DFT results

## Cs₂TeBr₄I₂ in C2/m, #12
PBEsol results
remark: doubtful: it relaxed to a cell whose proportions differ from the given one's by over 8%
bulk modulus: 11 GPa

## Be₂VBO₆ in C2, #5
r2SCAN results
bulk modulus: 133 GPa

## CaMg₅Sb₄ in P3̄m1, #164
r2SCAN results
bulk modulus: 45 GPa

## Th₂O₃Te in P4/nmm, #129
r2SCAN+rVV10 results
bulk modulus: 67 GPa

## CdZnS2 in Pmn21
r2SCAN results
bulk modulus: 68 GPa

## Bi₂FeInO₆ in R3, #146
r2SCAN+U results
bulk modulus: 100 GPa

## zincblende MgS
r2SCAN results
bulk modulus: 60 GPa
experiment: MgS (Fm-3m): bulk modulus 78.9 GPa (powder, high-pressure equation of state)

## Zn₄In₅RhV₂O₁₈ in C2/m, #12
r2SCAN results
bulk modulus: 177 GPa